First-principles data

Q: What does r²SCAN give for Eu3BiO7 (space group P-1)?
A: The net magnetic moment μ is 1.64 Bohr magnetons per atom.

Task: estimate the r²SCAN result for NbVMn (space group Amm2).
Answer: volume dependence of the magnetic moment, ∂ln m/∂ln V 3.19 and bulk modulus (K) 151 GPa

Q: What does r²SCAN + SOC give for IrAsS4 (space group C2/m) (remark: The undoped crystal's own electrons and holes change the coefficient by 10 μV/K or more up to 10¹⁹ per cm³ at 600 K and up to 10²⁰ at 900 K, and the second set's often at heavier doping and lower temperature too. Those values, of which some even have their sign reversed, hang on the gap, and on giving electrons and holes the same relaxation time. r2SCAN usually makes a gap too narrow. HSE06 gives these bands a gap of 0.91 eV)?
A: The intrinsic electrical conductivity in the most conductive direction divided by the relaxation time at 300 K is 0.0044 ×10¹⁸ per Ω m s, the intrinsic electrical conductivity in the most conductive direction divided by the relaxation time at 600 K is 0.43 ×10¹⁸ per Ω m s, the intrinsic electrical conductivity in the most conductive direction divided by the relaxation time at 900 K is 2.4 ×10¹⁸ per Ω m s, the undoped σ/τ along the second-best conducting axis at 300 K is 0.0035 ×10¹⁸ per Ω m s, the undoped σ/τ along the second-best conducting axis at 600 K is 0.34 ×10¹⁸ per Ω m s and the undoped σ/τ along the second-best conducting axis at 900 K is 1.8 ×10¹⁸ per Ω m s.

Task: estimate the r²SCAN+rVV10 result for C5H11Cl2N3 (space group P2_1).
Answer: second-order elastic constant C46 0.4 GPa

Task: estimate the r²SCAN+U result for Rb2NaPuBr5 (space group Cmc2_1).
Answer: calculated band gap 0.51 eV

Task: estimate the GGA-PBEsol result for cubic BAs (space group F-43m).
Answer: volume per atom 13.7 Å3/atom
When BAs (F-43m) is measured, the volume is 13.63 Å³/atom (diffraction).

Task: estimate the r²SCAN+rVV10 result for C6H6Li2O6 (space group C2/m).
Answer: B/G 2.26, longitudinal sound velocity vL 5.94 km s⁻¹, shear wave velocity 3.14 km s⁻¹, vm 3.51 km s⁻¹, T_Debye 507 K and amorphous limit of the lattice thermal conductivity 1.6 W/(m·K)

Task: estimate the r²SCAN result for the CoSb2-type rhodium diphosphide(1 0 0) surface (P termination above Rh).
Answer: outward relaxation of surface P atoms relative to the slab center -0.12 angstrom

Task: estimate the GLLB-SC result for BaPbC4N4S4 (space group C2) (remark: doubtful).
Answer: effective mass of electrons 1.09 m₀

Q: What does r²SCAN+rVV10 give for C20H20S2 (space group P-1)?
A: The energy above hull (E_hull) is 103 meV per atom, the cohesive energy is 4.98 eV per atom and the mass per unit volume is 1.37 g/cc.

Q: What does HSE03+SOC give for FrLuO2 (space group P6_3/mmc)?
A: The volume per atom is 18.4 Å3/atom.

Q: What does r²SCAN give for V3CrMn4 (space group P4/mmm)?
A: The interband contribution to ε2 at 3 eV is 21 and the interband contribution to ε2 at 5 eV is 9.8.